First-principles data

Eu1 In1 Pt4 [F-43m] was studied in DFT (r2SCAN), where its bulk modulus equals 160 GPa. BiSb [R3m] was studied in r2SCAN+D4, where its bulk modulus equals 36 GPa. Within r2SCAN+rVV10, Sr2ZrTe4 [Pbam] is found to have a bulk modulus of 38 GPa. Within DFT (r2SCAN), Zr4O5N2 [Cc] is found to have a bulk modulus of 212 GPa. Within DFT (r2SCAN), Ga1 Sb3 Ta2 [P-4m2] is found to have a bulk modulus of 127 GPa. Within r2SCAN+rVV10, C₂₈H₂₄CoN₄O₁₀ [P-1] is found to have a bulk modulus of 21 GPa. Within DFT (r2SCAN), Fe3 Li2 Na3 O15 Ti2 Zr2 [P321] is found to have a bulk modulus of 110 GPa. Within DFT (r2SCAN), Au2 Cu1 Ti3 [P2₁/m] is found to have a bulk modulus of 143 GPa. Within r2SCAN+rVV10, K3Ba2PaS6 [C2/m] is found to have a bulk modulus of 34 GPa. Within DFT (PBEsol), Ti2GaAl3 [R-3m] (on the lattice of Hf2GaAl3) is found to have a bulk modulus of 84 GPa. Within DFT (r2SCAN), Ag3 Ga2 Te5 [C2] is found to have a bulk modulus of 45 GPa. Within DFT (PBEsol), CrZn4 [I4/m] is found to have a bulk modulus of 99 GPa. Ti5NbIr6 [Immm] was studied in DFT (r2SCAN), where its bulk modulus equals 250 GPa. Ga1 O3 Rh1 [Cmc2₁] was studied in r2SCAN+rVV10, where its bulk modulus equals 115 GPa. In the lab, Ag1 In1 Se2 (chalcopyrite, I-42d) shows a bulk modulus of 42 GPa. Ag1 In1 Se2 [R-3m] was studied in r2SCAN+rVV10, where its bulk modulus equals 72 GPa. Experimentally, O4 Ti1 Zn2 (alloy, Fd-3m) has a bulk modulus of 162 GPa (synchrotron XRD in a diamond-anvil cell). O4 Ti1 Zn2 [I-42d] was studied in DFT (r2SCAN), where its bulk modulus equals 127 GPa. Ta4Fe2NiPtSn4 [I-4] was studied in DFT (PBEsol), where its bulk modulus equals 178 GPa. Within r2SCAN+rVV10, TlSmP2Se6 [P21] is found to have a bulk modulus of 29 GPa. Au1 S2 Ta1 [P-6m2] was studied in DFT (r2SCAN), where its bulk modulus equals 122 GPa. CaAgSb [P63mc] was studied in r2SCAN+rVV10, where its bulk modulus equals 58 GPa. Within r2SCAN+rVV10, Mg1 Se1 Te1 Zn1 [R3m] is found to have a bulk modulus of 51 GPa. Within DFT (r2SCAN), Ti4MoRh3 [I4/mmm] is found to have a bulk modulus of 204 GPa. Within DFT (r2SCAN), Au1 Mn1 Ti2 [P4/mmm] is found to have a bulk modulus of 117 GPa. Within r2SCAN+rVV10, C₂H₇CeO₈S [P-1] is found to have a bulk modulus of 47 GPa.